Computed values

Calculations on Bi2S3 (R-3c) with HSE yield a calculated smallest valence-to-conduction band separation at the same k-point of 1.79 eV, a calculated SOC-corrected band gap of 0.85 eV and a calculated minimum direct band gap with spin-orbit coupling of 0.92 eV. As measured, Bi2S3 (Pnma) has a smallest direct gap of 1.7 eV (electrodeposited film). As measured, Bi2S3 (orthorhombic, Pnma) has a band gap of 1.3 eV.
Calculations on RbGdCuS3 (Cmcm) with HSE yield a calculated smallest valence-to-conduction band separation at the same k-point of 0.90 eV.
Calculations on Cs2SnBr4Cl2 (C2/m) with HSE yield a calculated smallest valence-to-conduction band separation at the same k-point of 2.78 eV, a calculated SOC-corrected band gap of 2.74 eV and a calculated minimum direct band gap with spin-orbit coupling of 2.74 eV.
With r²SCAN+rVV10, we obtain for In2USnCl8 (P-1) a calculated smallest valence-to-conduction band separation at the same k-point of 1.19 eV and a calculated SOC-corrected band gap of 0.96 eV.
With GW (G0W0@r²SCAN), we obtain for Mg2WO5 (Cmcm) a calculated smallest valence-to-conduction band separation at the same k-point of 5.02 eV, a Z_VBM of 0.75, a quasiparticle weight at the conduction band minimum of 0.79, a calculated SOC-corrected band gap of 4.62 eV and a calculated minimum direct band gap with spin-orbit coupling of 4.98 eV.
With HSE, we obtain for Np(BF4)3 (P6_3/m) a calculated smallest valence-to-conduction band separation at the same k-point of 4.25 eV.
With HSE, we obtain for Tm2Cu(SO4)2(TeO3)2 (P-1) (remark: 4f levels left out) a calculated smallest valence-to-conduction band separation at the same k-point of 4.36 eV and a calculated SOC-corrected band gap of 4.32 eV.
Calculations on Cs2Ce2O5 (C2/m) with HSE yield a calculated smallest valence-to-conduction band separation at the same k-point of 3.82 eV, a calculated SOC-corrected band gap of 3.69 eV and a calculated minimum direct band gap with spin-orbit coupling of 3.69 eV.
Calculations on Rb2BeSiO4 (Fddd) with HSE yield a calculated smallest valence-to-conduction band separation at the same k-point of 6.11 eV and a calculated SOC-corrected band gap of 6.11 eV.
Calculations on Li6MgHf2Zr2N8 (R-3m) with HSE yield a calculated smallest valence-to-conduction band separation at the same k-point of 3.51 eV and a calculated SOC-corrected band gap of 2.59 eV.
Calculations on AgScTe2 (R3m) with HSE yield a calculated smallest valence-to-conduction band separation at the same k-point of 1.81 eV, a calculated SOC-corrected band gap of 0.62 eV and a calculated minimum direct band gap with spin-orbit coupling of 1.49 eV.
Calculations on TiAuIn (F-43m) with HSE yield a calculated smallest valence-to-conduction band separation at the same k-point of 1.16 eV, a calculated SOC-corrected band gap of 0.67 eV and a calculated minimum direct band gap with spin-orbit coupling of 1.07 eV.